Computed values

We ran HSE06+SOC on n-type carriers in orthorhombic Ag3NbSe2S2 (space group Cmm2) and found that its Seebeck coefficient at 300 K (doping 1e+18 per cm³) is -618 μV/K, its Seebeck coefficient at 300 K (doping 1e+19 per cm³) is -420 μV/K, its Seebeck coefficient at 300 K (doping 1e+20 per cm³) is -232 μV/K and its Seebeck coefficient at 300 K (doping 1e+21 per cm³) is -79 μV/K. We ran r2SCAN+U on Ra2CoNbO6 (space group I4/mmm) and found that its density is 8.30 g/cm³ and its formation energy with spin-orbit coupling is -2.654 eV/atom. When tetragonal SiP (space group I4/m) is calculated with r²SCAN, the volume is 21 Å³ per atom. Experiment gives SiP (Cmc21) a volume of 20.64 Å³/atom (293 K, diffraction). When VSi2 (space group I4/mmm) is calculated with r²SCAN, the plasma frequency is 4.98 eV, the rms Fermi velocity is 5.64 ×10⁵ m/s, the resistivity times mean free path is 11.4 ×10⁻¹⁶ Ω m², the lowest plasma frequency is 4.43 eV, the highest plasma frequency is 5.23 eV and the resistivity times mean free path along best axis is 10.7 ×10⁻¹⁶ Ω m². Experiment gives VSi2 (P6222) a plasma energy of 2.75 eV (Drude fit to optical constants). We ran r²SCAN on orthorhombic La3ScGa2 (space group Ibam) and found that its bulk modulus is 46 GPa. When monoclinic C17H19NO2S (space group Cc) is calculated with r2SCAN+rVV10, the electrons per atom (filled shells, C 2p) is 2.8, the band centre from the valence band top (filled shells, C 2p) is -4.85 eV, the electrons per atom (filled shells, H 1s) is 0.7, the band centre from the valence band top (filled shells, H 1s) is -5.61 eV, the electrons per atom (filled shells, O 2p) is 4.7 and the band centre from the valence band top (filled shells, O 2p) is -2.59 eV. We ran r2SCAN+rVV10 on the (100) face of orthorhombic TlBi2F7 (space group Cmmm) and found that its surface energy is 0.4 J/m². We ran r²SCAN on Sc2NbMn5B2 (space group P4/mbm) and found that its net magnetic moment is 1.0 μB per atom. When tetragonal Tl2HgSnTe4 (space group I-42m) is calculated with G0W0@r2SCAN, the least direct gap by G0W0 from r2SCAN is 1.02 eV and the excess of the least direct gap over the band gap by G0W0 from r2SCAN is 0.40 eV. When a neutral aluminum vacancy in epsilon-Fe5Al8 (site 24g at 0.19 0.19 0.46, Al-rich) is calculated with r²SCAN, the formation energy is 0.3 eV. When Mg on Sc's site next to a vacancy of O in cubic Sc2O3 (space group Ia-3) is calculated with r²SCAN, the lowest energy found relative to the nearest pair (charge +1, 3.68 Å apart) is 0.62 eV, the lowest energy found relative to the nearest pair (charge +1, 3.9 Å apart) is 0.58 eV, the lowest energy found relative to the nearest pair (charge +1, 4.16 Å apart) is 0.65 eV, the lowest energy found relative to the nearest pair (charge +1, 4.17 Å apart) is 0.64 eV, the lowest energy found relative to the nearest pair (charge +1, 4.18 Å apart) is 0.60 eV and the lowest energy found relative to the nearest pair (charge +1, 4.2 Å apart) is 0.58 eV. When hexagonal BaPt3Cu2 (space group P6/mmm) is calculated with HSEsol, the theoretical band gap is 0.0 eV.